Computed values

compound & symmetry & case & method & computed smallest valence-to-conduction band gap at the same k-point [eV] & experimental value \\
\hline
ordered In$_{0.5}$Ga$_{0.5}$Te & - & free-standing 2D crystal, 2L, θ = 0°, Te-over-hollow registry & HSE06@PBE & 1.443 & - \\
GeZnO2 & R-3m & - & DFT-PBE & 0.665 & - \\
MgGeSb$_2$ & Pna2$_1$, orthorhombic & +1% (001) biaxial strain & DFT-PBEsol & 0.348 & - \\
KYTe$_2$ & R$\bar{3}$m, rhombohedral & - & DFT-PBEsol & 2.084 & - \\
Na2Te & Fm-3m & - & PBE0 & 3.539 & - \\
MgZn$_2$O$_3$ & P6$_3$mc, hexagonal & - & HSE06@PBE & 3.189 & MgZn2O3 (alloy, P63mc): band gap 3.99 eV (film, optical transmission) \\
zinc-blende AlP & F$\bar{4}$3m, cubic & uniaxial [111] strain of +1% & GW (G0W0@PBE) & 4.065 & unstrained AlP (F-43m): smallest direct gap 3.62 eV (experimental value from Madelung's handbook) \\
Ba$_2$ZrTiO$_6$ & Fm$\bar{3}$m, cubic & -1% (001) biaxial strain & HSE03 & 3.677 & - \\